According to HSE06 hybrid DFT, SbSiTe3 (space group R-3) has a computed band gap of 1.15 eV. In the lab, it shows a band gap of 0.6 eV (powder, optical absorption edge).
According to DFT (PBEsol), CaMn2As2 (space group P-3m1) (+3% biaxial strain in the (0001) plane, other dimensions held) (remark: not the ground state) has a computed band gap of 0.00 eV.
According to HSE06 hybrid DFT, Ag2SnTe2 (space group Pm) has a computed band gap of 0.63 eV.
According to DFT-LDA, Pt3Al3Ti2 (space group R-3m) has a computed band gap of 0.00 eV.